crystal; space group; case; functional; remark; result; experiment
Ca2Mg2Zn4As2Te3Se2; R3m; neutral Te vacancy, Te-rich; r2SCAN+rVV10; -; E_form 3.83 eV; -
gallium mononitride; -; carbon substitutional on gallium paired with a lithium substitutional on gallium; hybrid DFT (HSE06); -; "association energy for Fermi energy at mid-gap (energy cost of separating the pair) 1.49 eV; association energy for Fermi energy at the conduction band edge (energy cost of separating the pair) 1.49 eV; association energy for neutral pair from neutral constituents (energy cost of separating the pair) 4.31 eV"; -
Mg2BiS; R-3m; -; SevenNet-l3i5 (machine-learned potential); -; "GH 17.68 GPa; Hill Young's modulus EH 47.73 GPa; elastic tensor component C11 79.12 GPa; elastic tensor component C12 42.02 GPa; elastic tensor component C13 35.67 GPa; elastic tensor component C33 92.96 GPa"; -
BaSrNCl; R3m; -; DFT (r2SCAN); without LO-TO splitting; highest optical phonon frequency at Γ 385 cm^-1; -
monoclinic Ga2AlTe3; C2/m; -; hybrid DFT (HSE06); -; computed electronic band gap 1.91 eV; -
rhombohedral LaPtPdIn; R3m; (11-20) facet, d_slab = 6.9 Å; DFT (r2SCAN); -; "avg. NN distance rNN 2.731 Å; separation of the film's two opposite outermost atomic planes 4.709 Å; minimum distance between any two atoms 2.650 Å"; -
monoclinic Sr8PtSi2O14; C2; platinum vacancy defect, in the growth regime where the defect forms most readily; r2SCAN with HSE06 band edges; further charges may be stable; "defect formation energy ΔHD,q (q = +2, EF = EV) 3.63 eV; defect formation energy ΔHD,q (q = 0, EF = EV) 3.60 eV; defect formation energy ΔHD,q (q = -1, EF = EV) 5.07 eV; defect formation energy ΔHD,q (q = -2, EF = EV) 6.53 eV; defect formation energy ΔHD,q (q = -3, EF = EV) 9.44 eV; defect formation energy ΔHD,q (q = -4, EF = EV) 10.47 eV"; -
LiLaGe; P-62m; no spin; DFT (r2SCAN); -; V/N 23.9 A^3/atom; -
monoclinic KLiPO3F·H2O; P21/c; -; DFT (r2SCAN); -; "B/G 2.33; vl 4.82 km s⁻¹; vt 2.52 km s⁻¹; average sound velocity 2.82 km s⁻¹; Debye temperature 369 K; minimum lattice thermal conductivity κ_min 1.1 W/m·K"; -
orthorhombic Cu4Sc4Se7S; Imm2; -; DFT (r2SCAN); -; "D_calc 4.441 g/cm3; avg. NN distance rNN 2.432 Å; a-axis lattice constant 8.240 Å; b-axis lattice constant 8.263 Å; unit cell dimension c 11.19 Å; Sc-site bond length averaged over the 4 nearest neighbours 2.561 Å"; -
rhombohedral B6P (10-11) grown on cubic CrN (100); -; -; r2SCAN+rVV10; -; "work of separation 1.61 J/m^2; shortest interfacial contact distance 2.34 Å; interface dipole (ID) 1.38 eV"; -
monoclinic TaNi3; P21/m; -; DFT (r2SCAN); -; "real permittivity ε′ at 633 nm 12; ε2 at 633 nm 30"; -
amorphous B45N45H10 at 3.070 g/cm³; -; -; r2SCAN+rVV10; "a learned potential made the glass; the glass is under strong stress"; "average Born effective charge of B 2.05 e; average Born effective charge of H 0.30 e; average Born effective charge of N -2.09 e"; -
antimonselite (antimony(III) selenide); -; oxygen substitutional on selenium, 4c site (0.24, 0.25, 0.23), most favorable growth conditions for this defect; r2SCAN+rVV10 with HSE06 band edges; The perfect crystal gains by a distortion that a defect or a carrier set off in another calculation, so it is probably unstable at 0 K, and these numbers are for the undistorted form; formation energy (EF = Eg/2) 0.43 eV; -
monoclinic calcium metaphosphate; Cc; -; DFT (r2SCAN); -; "average Bader charge of Ca 1.70 e; average Bader charge of P 3.89 e; average Bader charge of O -1.58 e"; -
Sc4Zr3O12; P1; -; DFT (r2SCAN); -; "Frohlich constant for electrons 5.34; Eb (electron polaron) 442 meV; mean polar LO phonon energy 76 meV"; -
monoclinic La6C2O3N; C2/m; -; DFT (r2SCAN); -; "color coordinate L* 53; a* (CIELAB colour) -3; b* 3; chroma in the CIE L*a*b* colour space 4"; -
Pt2SnSe3; P-3m1; -; hybrid DFT (HSE06); -; computed band gap with SOC 0.00 eV; -
cubic TmIn; Pm-3m; -; DFT (r2SCAN); -; "number of 5d electrons per thulium atom in filled states 2.1; occupied Tm 5d band center relative to the Fermi level -2.25 eV; number of 5s electrons per indium atom in filled states 1.1; occupied In 5s band center relative to the Fermi level -6.08 eV; number of 5p electrons per indium atom in filled states 2.2; occupied In 5p band center relative to the Fermi level -2.57 eV"; -
amorphous Ge0.28Se0.53S0.19; -; -; r2SCAN+rVV10; a learned potential made the glass; "harmonic specific heat at 100 K 0.226 J/g·K; harmonic specific heat at 150 K 0.280 J/g·K; harmonic specific heat at 200 K 0.310 J/g·K; harmonic specific heat at 250 K 0.327 J/g·K; harmonic specific heat at 300 K 0.338 J/g·K; harmonic specific heat at 400 K 0.349 J/g·K"; -
orthorhombic Mn6Co5Ga; Cmmm; -; DFT (r2SCAN); -; "plasma energy ħω_p 3.27 eV; rms electron group velocity at EF 3.70 ×10⁵ m/s; ρ·λ 19.6 ×10⁻¹⁶ Ω m²; minimum plasma frequency 3.04 eV; ωp,max 3.46 eV; resistivity × MFP along the best axis 16.8 ×10⁻¹⁶ Ω m²"; -
amorphous Hf–O (33.3 at.% Hf and 66.7 at.% O); -; silver substitutional on hafnium, site-averaged; hybrid DFT (HSE06); "this method failed its lab check; a learned potential made the glass; only 1 of 6 sites gave a value"; effective correlation energy U_eff at q = -1 0.85 eV; -
monoclinic Sr2MnSn2O8; C2/m; -; r2SCAN+U; -; stiffness coefficient c46 -6.5 GPa; -
orthorhombic Fr3RbBrCl3; Amm2; -; DFT (r2SCAN); -; V/N 44.7 A^3/atom; -
triclinic Sr3Ge2B6O16; P-1; fluorine substitutional on oxygen, Wyckoff 2i, x = 0.19, y = 0.32, z = 0.99, growth conditions giving the defect its lowest formation energy; r2SCAN with HSE06 band edges; -; "defect formation energy ΔHD,q (q = +1, EF = EV) -1.96 eV; defect formation energy ΔHD,q (q = 0, EF = EV) 3.12 eV; defect formation energy ΔHD,q (q = -1, EF = EV) 7.41 eV"; -
orthorhombic barium chromate(VI); Pnma; -; r2SCAN+D3; -; "a-axis lattice constant 9.080 Å; b-axis lattice constant 5.494 Å; unit cell dimension c 7.303 Å"; a = 9.103, b = 5.526, c = 7.337 Å (diffraction, on the paper's own axes)
trigonal In2SeS2; P-3m1; -; r2SCAN+rVV10; -; "electron affinity of an isolated layer 5.85 eV; vertical distance between the top and bottom atoms of a layer 6.18 Å; layer strain upon isolation from the bulk -0.2 %; repeat distance per layer in the bulk 9.19 Å; closest atomic contact between neighboring layers 3.76 Å"; -
In6IrO12; R-3; (21-34) surface, ending in O over In6IrO10; DFT (r2SCAN); -; computed surface bandgap Eg 0.52 eV; -
cubic CrGa4; Im-3m; -; DFT (r2SCAN); -; heat of formation -0.10 eV atom⁻¹; -
cubic titanium disulphide; Fd-3m; under biaxial strain of -2% in the (110) plane; DFT (LDA); -; "strain energy Es 6.018 meV per atom; average in-plane stress (σxx + σyy)/2 (tensile > 0) -2.720 GPa"; -
amorphous Ge0.27Te0.23S0.5; -; -; r2SCAN+rVV10; a learned potential made the glass; "average Born effective charge of Ge 2.58 e; average Born effective charge of S -1.41 e; average Born effective charge of Te -0.02 e"; -
tetragonal Hf7ZrO16; I-4m2; -; an optimally tuned hybrid with spin-orbit coupling; -; computed electronic band gap 6.90 eV; -